* Zr2Fe3Ge (space group P63/mmc): r²SCAN field gradient Vzz (Ge) -1.75 ×10²¹ V/m², field gradient's asymmetry (Ge) 0.00, quadrupole coupling size (Ge) 8.31 MHz, highest NQR line (Ge) 1.39 MHz
* Ag3NbSeTe3 (space group R3m): PET-OMAD-S (machine-learned potential) lowest optical phonon at the zone centre (negative if imaginary) 36.97 cm⁻¹
* ordered MgIn1.5Ga0.5O4 (space group R-3m), -2.4% biaxial strain in the (11-20) plane: GGA-PBEsol energy relative to the unstrained cell 11.25 meV/atom, mean in-plane stress, positive in tension -6.156 GPa
* SrMg3Al8 (space group P3m1): r²SCAN shear modulus 29.1 GPa, Young's modulus 75.3 GPa, Poisson ratio 0.29, density 2.64 g/cm³, hydrostatic bulk modulus 60.9 GPa, universal anisotropy index 0.10
* Rh5Pd (space group P4/mmm): r²SCAN resistivity from phonons at 300 K (in the basal plane) 8.008 μΩ cm, resistivity from phonons at 300 K (along c) 9.835 μΩ cm, electron-phonon coupling constant λ 0.444, electrons' mean free path at 300 K 5.479 nm
* RbMgSbCl6 (space group P312): GGA-PBEsol bulk modulus 16 GPa
* ZnSbAsO6 (space group P-31c): r²SCAN shear modulus 67.2 GPa, Young's modulus 176 GPa, Poisson ratio 0.31, density 6.14 g/cm³, hydrostatic bulk modulus 144 GPa, universal anisotropy index 1.1
* Gd3CoAl3Ge2 (space group P-62m): r²SCAN electrons per atom (filled shells, Al 3p) 2.1, band centre from the Fermi level (filled shells, Al 3p) -3.27 eV, electrons per atom (filled shells, Ge 4s) 1.3, band centre from the Fermi level (filled shells, Ge 4s) -8.92 eV, electrons per atom (filled shells, Ge 4p) 3.0, band centre from the Fermi level (filled shells, Ge 4p) -2.75 eV
* Bi3O4Cl (space group C2/c), electron carriers: HSE06 + SOC Seebeck coefficient at 300 K (doping 1e+18 per cm³) -410 μV/K, Seebeck coefficient at 300 K (doping 1e+19 per cm³) -226 μV/K, Seebeck coefficient at 300 K (doping 1e+20 per cm³) -97 μV/K
* C14H26N2O10 (space group P1): r2SCAN+rVV10 shear modulus 8.4 GPa, Young's modulus 21.8 GPa, Poisson ratio 0.31, density 1.53 g/cm³, hydrostatic bulk modulus 16.2 GPa, universal anisotropy index 4.7
* SrCu2Ga (space group Pmmn): r²SCAN formation energy -0.26 eV per atom
* Fe7N2 (space group C2221): r²SCAN formation energy 0.01 eV per atom
* Y3AgO6 (space group P-1): r²SCAN energy above hull 0.0 meV/atom, cohesive energy 6.18 eV/atom, density 5.79 g/cm³
* RbO3I (space group R3m): HSE computed band gap 3.93 eV; vs experiment: optical gap = 4.0 eV (at an unstated temperature)
* LiN3 (space group C2/m): GGA-PBE lattice constant a 5.697 Å, lattice constant b 3.363 Å, lattice constant c 5.012 Å, cell angle β 108.13 degrees; vs experiment: a = 5.627, b = 3.319, c = 4.979 Å (on the paper's own axes)
* α-GeS: r2SCAN+rVV10 compliances at 0 K (S11) 22.1 1/TPa, compliances at 0 K (S22) 15.6 1/TPa, compliances at 0 K (S33) 36.6 1/TPa, compliances at 0 K (S12) -2.95 1/TPa, compliances at 0 K (S13) -1.13 1/TPa, compliances at 0 K (S23) -13.7 1/TPa